Calculated properties

r2SCAN predicts that YBi2O4Cl (#123) (remark: without LO-TO splitting) has a maximum zone-center phonon frequency (no LO-TO splitting) of 549 cm-1. r2SCAN+rVV10 gives CsPO2S (P-1) (remark: without LO-TO splitting) a maximum zone-center phonon frequency (no LO-TO splitting) of 1217 cm-1. r2SCAN predicts that thortveitite (Sc2Si2O7) (C2/m) (at 6 GPa) (remark: without LO-TO splitting) has a maximum zone-center phonon frequency (no LO-TO splitting) of 1192 cm-1. PBEsol predicts that Rb3RhH6 (Fm-3m) (-2.4% uniaxial strain along [110]) (remark: without LO-TO splitting) has a maximum zone-center phonon frequency (no LO-TO splitting) of 1950 cm-1. PBEsol predicts that Na3LiSr2O4 (#8) (-2% biaxial strain in the (100) plane) (remark: without LO-TO splitting) has a maximum zone-center phonon frequency (no LO-TO splitting) of 481 cm-1. r2SCAN gives BaNd2PdO5 (#127) (remark: without LO-TO splitting) a maximum zone-center phonon frequency (no LO-TO splitting) of 689 cm-1. r2SCAN+U gives K2MnF6 (Fm-3m) (remark: without LO-TO splitting) a maximum zone-center phonon frequency (no LO-TO splitting) of 632 cm-1. PBEsol gives Sr2FeCuO6 (#148) (on the lattice of Sr2FeAuO6) (remark: without LO-TO splitting) a maximum zone-center phonon frequency (no LO-TO splitting) of 543 cm-1. r2SCAN gives GaAl4N5 (#87) (remark: without LO-TO splitting) a maximum zone-center phonon frequency (no LO-TO splitting) of 718 cm-1. r2SCAN+rVV10 gives Cs4SrI6 (#167) (remark: without LO-TO splitting) a maximum zone-center phonon frequency (no LO-TO splitting) of 131 cm-1. PET-OMAD-S (machine-learned potential) predicts that Zr2Zn2GaAl (P-6m2) (remark: without LO-TO splitting) has a maximum zone-center phonon frequency (no LO-TO splitting) of 356 cm-1. Stillinger-Weber (force field) predicts that Cd4HgSe5 (#160) (at 8 GPa) (remark: without LO-TO splitting) has a maximum zone-center phonon frequency (no LO-TO splitting) of 287 cm-1. PET-MAD-S 1.6+D3(BJ) (machine-learned potential) predicts that InGa4BP6 (#156) (remark: without LO-TO splitting) has a maximum zone-center phonon frequency (no LO-TO splitting) of 723 cm-1. r2SCAN predicts that PuGe2 (P6/mmm) (remark: not the ground state; doubtful: the cell isn't fully relaxed; without LO-TO splitting) has a maximum zone-center phonon frequency (no LO-TO splitting) of 215 cm-1. r2SCAN gives CoNiPd (#44) (remark: without LO-TO splitting) a maximum zone-center phonon frequency (no LO-TO splitting) of 243 cm-1. PET-MAD, harmonic, on a structure that the potential relaxed and DFT didn't gives rock-salt RbI (Fm-3m) (remark: without LO-TO splitting) a maximum zone-center phonon frequency (no LO-TO splitting) of 76 cm-1. In the lab, RbI (Fm-3m) shows a highest zone-centre phonon of 76 cm⁻¹ (film, far-infrared transmission).